DFT results

rev-vdW-DF2 predicts that SnPbSr2O6 (space group P21/c, no. 14) (P = 8 GPa) has a computed band gap of 1.6 eV.
HSE06 predicts that Ba2Sr6Cu3Co5O24 (space group P2) has a computed band gap of 0.0 eV.
G0W0 with spin-orbit coupling gives ScIr(BO3)2 (space group R-3) a computed band gap of 4.1 eV.
PBEsol gives Al4Pt2Ru (space group C2/m, no. 12) a computed band gap of 0.0 eV.
TPSSh gives Zn2HgCdMg2Te6 (space group P2, no. 3) (+2.4% (001) biaxial strain) a computed band gap of 0.9 eV.
GW (G₀W₀@PBE) predicts that AuAg2Na3C6 (space group C2/m, no. 12) has a computed band gap of 2.4 eV.
HSE06 predicts that NaCaLuH6 (space group P-6) has a computed band gap of 4.2 eV.
HSE06 predicts that a random alloy of V1.75Nb0.25O5 (space group C2/c) has a computed band gap of 2.8 eV.
HSE06 gives SnAuLa3S7 (space group P63, no. 173) a computed band gap of 2.8 eV.
r²SCAN+U gives Nb3FeBi6O18 (space group P1, no. 1) a computed band gap of 2.7 eV.
HSE06 predicts that CaNiPdO4 (space group Imma) has a computed band gap of 1.8 eV.
PBE0-1/3 predicts that BaSr2Zr3O9 (space group P4/mmm) has a computed band gap of 6.3 eV.
HSE06 predicts that VNbMgO6 (space group P42nm, no. 102) has a computed band gap of 2.2 eV.
DD-RSH-CAM predicts that chalcopyrite CuBS2 (+4.5% strain along [001], no Poisson relaxation) has a computed band gap of 3.4 eV. Experimentally, unstrained CuBS2 (I-42d) has a band gap of 3.61 eV (powder, UV-Vis diffuse reflectance).
HSE06 predicts that Zn2SiSe4 (space group I-4) has a computed band gap of 2.8 eV.
HSE06 gives B2PAs (space group I-42d, no. 122) (+0.8% (100) biaxial strain) a computed band gap of 1.8 eV.
r2SCAN gives Ca2Au4In3 (space group Cmce) a computed band gap of 0.0 eV.
r2SCAN gives Mo5VTi2 (space group I4/mmm, no. 139) a computed band gap of 0.0 eV.
HSE06 gives defect chalcopyrite Al2CdS4 a computed band gap of 3.9 eV. As measured, it has a band gap of 4.2 eV (tetragonal, approximate).
r2SCAN predicts that AuMg2SrSi (space group I4mm, no. 107) has a computed band gap of 0.0 eV.
HSE06 gives LaBaLiTeO6 (space group F-43m, no. 216) a computed band gap of 5.3 eV.
vdW-DF3-opt1 predicts that PtSnTiSe6 (space group P3m1, no. 156) (+1% [1-100] uniaxial strain) has a computed band gap of 0.0 eV.
GLLB-SC predicts that AlInPAs (space group Pmm2, no. 25) (P = 1.5 GPa) has a computed band gap of 2.1 eV.
HSE06 predicts that MgGa2GeN4 (space group Pm) (on the lattice of MgAl2GeN4) has a computed band gap of 3.3 eV.